First-principles data

DFT (r2SCAN) run on Ho3Al5O12 garnet finished: static ε_r = 11
DFT-PBEsol run on strontium aluminate (No. 227) finished: static ε_r = 11
DFT (r2SCAN) run on zinc diarsenide (No. 14) finished: static ε_r = 13 [expt.: static permittivity 15]
DFT-PBEsol run on BeZn3S4 (I-42m) finished: static ε_r = 9
DFT (r2SCAN) run on Ti2Sn3O10 (Cmm2) finished: static ε_r = 89
r²SCAN and r²SCAN+rVV10 run on Sr2MgBiP (No. 36) finished: static ε_r = 17
r²SCAN and r²SCAN+rVV10 run on ordered Mg0.8Cd0.2Te (No. 156) finished: static ε_r = 8
DFT (r2SCAN) run on Mg4S2SeTe (No. 121) finished: static ε_r = 7
r²SCAN+U and HSE06 run on Rb3Co(NO3)Cl4 (No. 62) finished: static ε_r = 5
PBEsol+U run on ZrNbO4 (No. 109) finished: static ε_r = 42
DFT (r2SCAN) run on AuGeAs (C2) finished: static ε_r = 27
DFT (r2SCAN) run on LaY7O12 (No. 24) finished: static ε_r = 14
DFT (r2SCAN) run on K3Lu(PO4)2 (P21/m) finished: static ε_r = 8
PBEsol+U run on K2Pd3US6 (Fmmm) finished: static ε_r = 18
r²SCAN+U and HSE06 run on Mg2CoV2O8 (Cmce) finished: static ε_r = 9
r²SCANh run on Ca4Ta2O9 (No. 165) finished: static ε_r = 12 [expt.: Ca4Ta2O9 (phase not stated): static permittivity 22 (ceramic, microwave frequency)]